First-principles data

| crystal | symmetry | system | theory | remark | result | experimental value |
|---|---|---|---|---|---|---|
| Pt<sub>2</sub>Cu<sub>3</sub>Au<sub>3</sub> | #10 | P2/m chemical order, 67% hetero-pairs | PBEsol | - | reflectance at 589 nm 67.50 %; refractive index at 589 nm 1.732; extinction coefficient at 589 nm 3.723; extinction coefficient at 193 nm 1.559 | - |
| Ga<sub>2</sub>N | #17 | - | r2SCAN | - | volume 14.0 Å³/atom | - |
| CaO | P63/mmc | - | r2SCAN | - | volume 13.8 Å³/atom | CaO (Fm-3m): volume = 13.91 Å³/atom (diffraction) |
| hexagonal CdS(10-10)/tetragonal CuInSe<sub>2</sub>(101) heterojunction | - | - | r2SCAN+rVV10 with dielectric-dependent hybrid r2SCAN band edges | this method missed its lab check | valence offset (film less substrate) -1.66 eV; conduction offset (film less substrate) 0.27 eV | the interface of CdS with CuInSe2: valence band offset = 0.79 eV (in size, (001) face, CdS on decapped CuInSe2(001), photoemission), conduction band offset = 0.31 eV (in size, (001) face, CdS on decapped CuInSe2(001), photoemission) |
| SrSbF<sub>5</sub> | #57 | - | r2SCAN | - | electron mass (along c) 0.66 m_e; electron mass (along a) 0.78 m_e; electron mass (along b) 0.80 m_e | - |
| La<sub>2</sub>Pt<sub>2</sub>Mg | #71 | - | r2SCAN | - | density of states within about 0.2 eV of the Fermi level 0.684 states/eV per atom; shear modulus (Hill average) 25.36 GPa; Young's modulus (Hill average) 69.06 GPa; Poisson's ratio (Hill average) 0.361; longitudinal speed of sound in a polycrystal 3.488 km/s; transverse speed of sound in a polycrystal 1.625 km/s | - |
| KCd2Zn2P3 | R-3m | - | r2SCAN | - | electron mass (in the ab plane) 0.12 m_e; electron mass (along c) 0.16 m_e | - |
| Ta<sub>3</sub>Cr | #71 | - | r2SCAN | - | states at Fermi level with spin-orbit coupling 0.91 per eV per atom; cohesive energy with spin-orbit coupling 6.43 eV/atom | - |